MgCd2Sn3O6 (P1), phosphorus replacing oxygen (next to 2 Cd and 2 Sn), on 1 of 12 sublattice sites by TPSSh => theoretical widest gap near the Fermi level 0.864 eV, theoretical gap between filled and empty levels 0.800 eV, net spin moment of the cell 1 μB, largest spin moment on one atom 0.207 μB
Zn6S3Se2Te (P3m1), neutral Te-on-Zn antisite (site 4 of 6), 36-atom cell by HSE06 => theoretical widest gap near the Fermi level 1.359 eV, theoretical gap between filled and empty levels 1.359 eV
Sc3In2AlN6 (Pmm2), neutral indium vacancy defect (site 1 of 2), 48-atom supercell by PBEsol (remark: doubtful: the moment doesn't fit the electron count, so bands are partly filled on this k-mesh) => theoretical widest gap near the Fermi level 1.312 eV, theoretical gap between filled and empty levels 0.000 eV
ramsdellite titanium dioxide (Pnma) by HSE06 => theoretical widest gap near the Fermi level 4.126 eV, theoretical gap between filled and empty levels 4.126 eV [measured: TiO2 (I41/amd): band gap = 3.4 eV]
wolframite indium tantalate (P2/c), yttrium replacing indium, on 1 of 4 sublattice sites by r²SCAN+D3(BJ)-ATM => theoretical widest gap near the Fermi level 4.340 eV, theoretical gap between filled and empty levels 4.340 eV
Cs2TiP2 (Ibam) by HSEsol => theoretical widest gap near the Fermi level 0.974 eV, theoretical gap between filled and empty levels 0.974 eV
Sr3BeN2O (P4/mmm) by HSE06 => theoretical widest gap near the Fermi level 2.041 eV, theoretical gap between filled and empty levels 2.041 eV
Cd2Hg2STe3 (Pmm2) by r2SCAN => theoretical widest gap near the Fermi level 0.217 eV, theoretical gap between filled and empty levels 0.217 eV
K2Pb2O3 (I2_13) by HSE06 => theoretical widest gap near the Fermi level 2.357 eV, theoretical gap between filled and empty levels 2.357 eV
beta-tellurium monoiodide by HSE06+D3(BJ) => theoretical widest gap near the Fermi level 1.348 eV, theoretical gap between filled and empty levels 1.348 eV [measured: band gap = 0.78 eV (β, single crystal, thermal gap from conductivity, electrical conductivity vs temperature)]
Li2H4O2BrI (Pmm2), neutral hydrogen vacancy defect (site 1 of 2), 40-atom supercell by HSE06 => theoretical widest gap near the Fermi level 2.723 eV, theoretical gap between filled and empty levels 1.958 eV, net spin moment of the cell 1 μB, largest spin moment on one atom 0.397 μB
Ag2CuPTe4 (I-4) by HSE06 => theoretical widest gap near the Fermi level 0.695 eV, theoretical gap between filled and empty levels 0.695 eV
NaC2O2 (P2_1/c), nitrogen replacing oxygen (4-fold site), 12.5% N doping by PBEsol (remark: doubtful) => theoretical widest gap near the Fermi level 1.487 eV
CsVMo2O8 (P-3), Nb substituting for Mo, 1 in 6 by r²SCAN0 (remark: doubtful) => theoretical widest gap near the Fermi level 2.062 eV
Sb4Se3Te3, tin replacing antimony (site 1 of 4) in a sheet, 12.5% Sn doping by HSE06 (remark: doubtful) => theoretical widest gap near the Fermi level 0.473 eV, net spin moment of the cell 0.500 μB, largest spin moment on one atom 0.090 μB
Ruddlesden–Popper Sr3Ti2O7, arsenic replacing oxygen (site 2 of 3), on 1 of 14 sublattice sites by HSE06 => theoretical widest gap near the Fermi level 1.119 eV, theoretical gap between filled and empty levels 0.000 eV, net spin moment of the cell 1 μB, largest spin moment on one atom 0.408 μB [measured: undoped Sr3Ti2O7 (I4/mmm): band gap = 3.14 eV (powder, UV-visible diffuse reflectance)]
CdZn5S5Se (Cm) by HSE06 => theoretical widest gap near the Fermi level 2.506 eV, theoretical gap between filled and empty levels 2.506 eV
rhombohedral lanthanum aluminate, phosphorus replacing aluminum, 7.14% P doping by HSE06 => theoretical widest gap near the Fermi level 4.864 eV, theoretical gap between filled and empty levels 0.000 eV [measured: undoped LaAlO3 (perovskite, R-3c): band gap = 5.6 eV]
Mg2Zn5S6Se (R3m), copper replacing zinc (site 5 of 5), on 1 of 15 sublattice sites by HSE06 (remark: doubtful: the run may have ended in a false, metastable or unconverged electronic or spin state) => theoretical widest gap near the Fermi level 2.589 eV, theoretical gap between filled and empty levels 0.000 eV, net spin moment of the cell 0.000 μB, largest spin moment on one atom 0.076 μB
PrSF (P4/nmm) by HSE06 => theoretical widest gap near the Fermi level 2.035 eV, theoretical gap between filled and empty levels 2.035 eV, largest spin moment on one atom 1.904 μB [measured: optical gap = 2.6 eV (tetragonal, PbFCl type, diffuse reflectance)]
Sn3Ge4 (Cm) by HSE06 => theoretical widest gap near the Fermi level 0.218 eV, theoretical gap between filled and empty levels 0.218 eV
BeLa3AlS7 (P63), Sn substituting for Al, 1 in 4 by HISS (remark: doubtful) => theoretical widest gap near the Fermi level 1.392 eV
MgCdZnS3 (C2) by HSE06 => theoretical widest gap near the Fermi level 3.084 eV, theoretical gap between filled and empty levels 3.084 eV
SrBi2ZrO6 (R3), neutral Zr vacancy, 40-atom cell by PBEsol (remark: doubtful) => theoretical widest gap near the Fermi level 1.474 eV
LiCd2GaS4 (I-42m), bismuth replacing cadmium, on 1 of 8 sublattice sites by HSE06 => theoretical widest gap near the Fermi level 2.085 eV, theoretical gap between filled and empty levels 0.337 eV, net spin moment of the cell 1 μB, largest spin moment on one atom 0.313 μB
Ga3Al4P4As3 (R3m) by evGW@r²SCAN => theoretical widest gap near the Fermi level 1.847 eV, theoretical gap between filled and empty levels 1.847 eV
SnSi7 (Pmm2) by HSE06 => theoretical widest gap near the Fermi level 0.501 eV, theoretical gap between filled and empty levels 0.501 eV
Zn6S5Se (C222), neutral interstitial selenium, 24-atom supercell by M06-2X => theoretical widest gap near the Fermi level 5.202 eV, theoretical gap between filled and empty levels 5.202 eV
orthorhombic cadmium stannate, platinum replacing tin, on 1 of 4 sublattice sites by HSE06 => theoretical widest gap near the Fermi level 1.678 eV, theoretical gap between filled and empty levels 1.678 eV
ZnGa2S4 (zinc thiogallate) (P-42m), cadmium replacing zinc, on 1 of 4 sublattice sites by PBEsol => theoretical widest gap near the Fermi level 1.931 eV, theoretical gap between filled and empty levels 1.931 eV
SiO2 (silica) (Pnnm) by r²SCAN+D4 => theoretical widest gap near the Fermi level 6.403 eV, theoretical gap between filled and empty levels 6.403 eV [measured: SiO2 (quartz, P3121): band gap = 9.0 eV (approximate)]
Cd3ZnSn2O8 (Imm2), Al substituting for Sn, 1 in 4 by HSE06 => theoretical widest gap near the Fermi level 1.485 eV, theoretical gap between filled and empty levels 0.000 eV, largest spin moment on one atom 0.207 μB